Calculated properties

compound  space group  case  theory  remark  result  experimental value
LaTiGe₃  P6₃/mmc  -  DFT (r2SCAN)  -  net spin moment 0.0 μB per atom  -
Pd₄Cu₃In  P4/mmm  -  DFT (r2SCAN)  -  ρλ product along the least favorable axis 14.2 ×10⁻¹⁶ Ω m²  -
CZTSe  I4̄2m  (110) biaxial strain, ε = -1%  DFT (r2SCAN)  -  V/N 23 Å³/atom  unstrained Cu2ZnSnSe4 (I-42m): volume = 22.93 Å³/atom (diffraction)
P4/mbm Nb3Si2(100) on P-4m2 Si3Ge(110) [diamond structure (100)]  -  -  r²SCAN+rVV10  -  minimum interfacial distance 2.31 Å; interfacial dipole shift -1.07 eV  -
diopside (calcium magnesium metasilicate)  C2/c  -  RPBE  -  static dielectric constant κ 9  static permittivity = 8.3 (monoclinic C2/c, ceramic, at 8-12 GHz, corrected for porosity)
SnTa2O6  C2/c  interstitial Sn  r²SCAN with HSE06 band edges  further charges may be stable  (+3/+4) thermodynamic transition level above the valence band edge 1.42 eV; (+3/+4) thermodynamic transition level below the conduction band edge 1.61 eV; (+2/+3) thermodynamic transition level above the valence band edge 1.45 eV; (+2/+3) thermodynamic transition level below the conduction band edge 1.59 eV  -
LiCu₃Sn₂O₆  C2/m  temperature: 300  Boltzmann equation in PET-MAD, on a structure that the potential relaxed and DFT didn't  -  coherence fraction κ_C/κ_L at 300 K (MLIP, BTE) 3.03 %; four-phonon scattering fraction for heat-carrying phonons at 300 K (BTE, MLIP) 16.1 %; mean free path above which phonons carry half of the heat at 300 K (Boltzmann transport, machine-learned potential) 57.3 nm; κ_ph(300 K) along a from Boltzmann transport with a machine-learned force field 6.05 W/(m·K); lattice contribution to the thermal conductivity along b at 300 K (Boltzmann transport, ML interatomic potential) 4.12 W/(m·K); κ_L along c at 300 K (MLIP-BTE) 13.38 W/(m·K)  -
chalcopyrite MgSnAs₂  I4̄2d  electrons as charge carriers  HSE06+SOC  -  Seebeck coefficient S at T = 300 K and doping concentration 1e+18 cm⁻³ -204 μV K⁻¹; Seebeck coefficient S at T = 300 K and doping concentration 1e+19 cm⁻³ -67 μV K⁻¹  -
OsSbS  P2₁/c  -  DFT (r2SCAN)  -  electron effective mass m_n* (density of states) 4.1 m0; N_c at 300 K 2.1e+20 cm^-3; energy of the next conduction band above the lowest one 0.00 eV; effective mass (holes) 0.92 m0; m_h* (DOS) 2.1 m0; effective density of states for holes at T = 300 K 7.4e+19 cm^-3  -
Ni2Al  Cmc21  at 5 GPa  DFT (r2SCAN)  -  distance from Al to its farthest first-shell neighbor 2.553 Å; volumetric strain -2.660 %  -
Ti₂ZrMoS₈  P2/m  -  SevenNet-l3i5 (machine-learned potential)  doubtful: it includes the strain energy of another functional's geometry  E_form -1.1 eV/atom  -
Cu3AlS4  P-43m  neutral Cu vacancy, Cu-rich  DFT (r2SCAN)  -  ΔE_f 1.9 eV  -
MgH₂Se₂O₈  P2₁/c  -  DFT (r2SCAN)  -  single-crystal elastic constant C44 23.1 GPa; single-crystal elastic constant C55 18.9 GPa; single-crystal elastic constant C66 30.7 GPa; single-crystal elastic constant C15 1.2 GPa; single-crystal elastic constant C25 3.4 GPa; single-crystal elastic constant C35 -2.5 GPa  -
HfTiSi  P4/nmm  uniaxially strained by +2.4% along [110], zero transverse strain  hybrid DFT (HSE06)  -  frequency of the lowest Γ-point optical mode (negative values denote imaginary frequencies) 103.0 cm^-1  -
Cu₂₃O₁₂  P222  (010) surface  DFT (r2SCAN)  -  r²SCAN adsorption energy of H₂O -0.50 eV; r²SCAN adsorption energy of NH₃ -1.01 eV; E_ads(H₂O) − E_ads(NH₃) (r2SCAN) 0.51 eV  -
TaMo₃S₆Se₂  P6̄m2  Cl replacing S (site 3 of 3), site fraction 1/18  HSE03  -  DOS within ~0.4 eV of E_F 0.283 states/eV per atom  -
Pt₄Cu  I4/m  -  r²SCAN+SOC  -  V/N 15 Å³/atom  -
ZnSnP2  P31m  -  r²SCAN+rVV10  -  mass density 4.56 g/cc; ΔE vs. competing phases 28 meV atom⁻¹; cohesive energy per atom 3.30 eV/atom  ZnSnP2 (chalcopyrite, I-42d): density = 4.527 g/cm³ (X-ray)
BiSbSi₂O₇  C2  -  SevenNet-0+D3(BJ) (machine-learned potential)  doubtful: the cell and its end members may not have kept one structure  energy of mixing ΔE_mix (reference states: Bi₂Si₂O₇ and Sb₂Si₂O₇, both in space group C2/m) -7.832 meV atom⁻¹  -
cubic YN(100) grown on tetragonal K₂PtCl₄(001)  -  -  r²SCAN+rVV10  -  interfacial work of separation 0.266 J m-2; minimum interfacial distance 2.72 Å; interfacial dipole shift 1.81 eV  -
Sr₂Sb  I4/mmm  -  HSE06+SOC  -  carrier concentration n = p in the undoped material at 300 K 1.3e+20 cm^-3; carrier concentration n = p in the undoped material at 600 K 2.3e+20 cm^-3; carrier concentration n = p in the undoped material at 900 K 3.2e+20 cm^-3  -
Y2Ni2Cu  Immm  -  DFT (r2SCAN)  -  V/N 18 Å³/atom  -
Ga₄Al₂P₅Sb  P3m1  -  DFT-PBEsol  -  frequency of the lowest Γ-point optical mode (negative values denote imaginary frequencies) 38.44 cm^-1  -
Sc2MnGa8  P4/mmm  -  r²SCAN+SOC  -  MCA constant -0.13 MJ/m³; magnetocrystalline anisotropy energy -0.15 meV per magnetic atom  -